First-principles data

[r²SCAN] AlB2-type ZrB2: electron-phonon resistivity at 300 K = 5.2 μΩ cm; vs experiment: resistivity = 9.2 μΩ cm (hexagonal)
[GGA-PBE] AuCu I (remark: doubtful): ⟨v_F⟩ = 10.09 10⁵ m/s
[MACE-MPA-0 (machine-learned potential)] MoGe in P-6m2, #187: volume = 15.5 Å^3/atom
[r²SCAN] Cs3Mo2Cl9 in P-3m1, #164, bands: r2scan: bandwidth W of the frontier d states = 0.80 eV, maximum hopping amplitude t_max of the frontier d bands = 0.160 eV, electronic dimensionality from the connectivity of the dominant hopping integrals = 2, energy spread of the frontier d-orbital levels = 0.01 eV
[r2SCAN+U] Ba2FeRuO6 in P-6m2: mass density = 6.33 g/cm³, formation energy ΔE_cp relative to the most competing phases = 31 meV/atom
[GGA-PBE] CaFeCrO4 in Imma: magnetic moment = 0.29 Bohr magnetons per atom
[r²SCAN] LiThSi in I4/mmm, #139: bulk modulus B = 43 GPa
[PET-MAD-S 1.6 (machine-learned potential)] Ga2In3As5 in R3m, #160: formation energy from the elements = -0.38 eV per atom
[r²SCAN] Cu2PS3 in C2/m: formation energy from the elements = -0.28 eV per atom
[PET-OMat-S (machine-learned potential)] body-centered cubic Nb, pressurized to 10 GPa: volume = 17.3 Å^3/atom; vs experiment: Nb (Im-3m) at ambient pressure: volume = 18.56 Å³/atom (diffraction)
[r2SCAN+rVV10] Zr2SBr2 in R-3m, #166: mass density = 5.66 g/cm³, crystal binding energy relative to isolated atoms = 5.18 eV per atom, density of states at the Fermi energy = 0.068 per eV per atom
[PBE against the same mixture] SiPN3 in Cc, #9, compare: mixture: PBE energy relative to the mixture of competing phases = 12 meV/atom
[HSE] KTaSe2 in P63/mmc, #194: calculated electronic band gap = 1.05 eV
[r²SCAN] NaTaO3 in R-3, #148, spin-restricted: mass density = 6.52 g/cm³, crystal binding energy relative to isolated atoms = 6.38 eV per atom; vs experiment: NaTaO3 (Pnma): density = 7.127 g/cm³ (single crystal)
[GGA-PBE] TiRhZn in P4/mmm: formation energy from the elements = -0.58 eV per atom
[r²SCAN] Rh in Fm-3m: magnetic moment = 0.00 Bohr magnetons per atom
[r²SCAN] Li2PdPt in R3m: solar absorptance α_s (flat surface) = 37 %, Q_LSP (−ε′/ε″) at 800 nm = 1.31, optical reflectance for 800 nm light = 62 %, T_vis (daylight, 10 nm thick film) = 50 %, reflectance difference between polarizations at 800 nm = 60 points, second-highest principal plasma energy divided by the highest = 1
[r2SCAN+D4] Sb2Te3 in Pmmn, #59: volume = 30.7 Å^3/atom; vs experiment: Sb2Te3 (R-3m): volume = 31.97 Å³/atom (302 K, diffraction)
[PBE+rVV10L] W4S3Se5 in P3m1, neutral Se-on-W antisite (site 1 of 4), 36-atom cell: calculated energy separation between the highest filled and lowest empty states = 0.000 eV
[SevenNet-0 (machine-learned potential)] fcc Cu, -2.25% (001) biaxial strain: volume = 11.6 Å^3/atom; vs experiment: unstrained Cu (Fm-3m): volume = 11.81 Å³/atom (diffraction)
[r2SCAN+rVV10] Rb2PbSnPo4 in I-42m: volume = 39.7 Å^3/atom
[r²SCAN] KAu2Zn2 in P-3m1, #164: magnetic moment = 0.00 Bohr magnetons per atom
[revPBE] MgO in Fm-3m, #225: ν_VRH = 0.188, polycrystalline longitudinal elastic wave velocity v_l = 9.194 km/s, polycrystalline transverse sound velocity = 5.697 km/s, Debye temperature derived from elastic moduli = 872.1 K; vs experiment: Poisson's ratio = 0.18 (298 K), longitudinal speed of sound = 9.7 km/s (periclase, 298 K, isotropic aggregate (VRH)), transverse speed of sound = 6.046 km/s (rock salt, 298 K, Hill average from single-crystal constants, ultrasonic pulse), Debye temperature = 942 K (periclase, 298 K, from elastic constants, from room-temperature elastic data)
[VASP (PBEsol with hybrid band edges)] WSe2, doped with 10^20.55 cm⁻³ Nb, grown at 900 °C with anion share 0.5 (remark: in holes, at the solubility limit): log10 of the doping limit per cubic centimeter = 20.69
[r²SCAN] VCrB4 in R3m, #160: mass density = 5.02 g/cm³, formation energy ΔE_cp relative to the most competing phases = 62 meV/atom, crystal binding energy relative to isolated atoms = 5.99 eV per atom, density of states at the Fermi energy = 0.34 per eV per atom
[GGA-PBEsol] α-WC: out-of-plane (c-axis) ρλ product = 27.83 10⁻¹⁶ Ω m²
[HSE] Cs3Y2Sb3 in Pmmn, #59: calculated smallest direct band-gap energy E_g,dir = 1.42 eV
[r²SCAN] NaAuPb in F-43m, #216: mass density = 9.06 g/cm³, formation energy ΔE_cp relative to the most competing phases = 78 meV/atom, crystal binding energy relative to isolated atoms = 2.67 eV per atom, density of states at the Fermi energy = 0.48 per eV per atom
[r2SCAN+rVV10] Rb3TaO4 in Pnma: formation energy from the elements = -2.41 eV per atom
[GGA-PBE] HfNbCN in P3m1, #156: formation energy from the elements = -1.09 eV per atom
[WC] KZnSb in P-6m2, #187: orientationally averaged effective hole mass (harmonic average) = 0.116 m₀
[r²SCAN] LaCuGa in Pnma: mass density = 7.22 g/cm³, formation energy ΔE_cp relative to the most competing phases = 9 meV/atom, crystal binding energy relative to isolated atoms = 4.05 eV per atom, density of states at the Fermi energy = 0.58 per eV per atom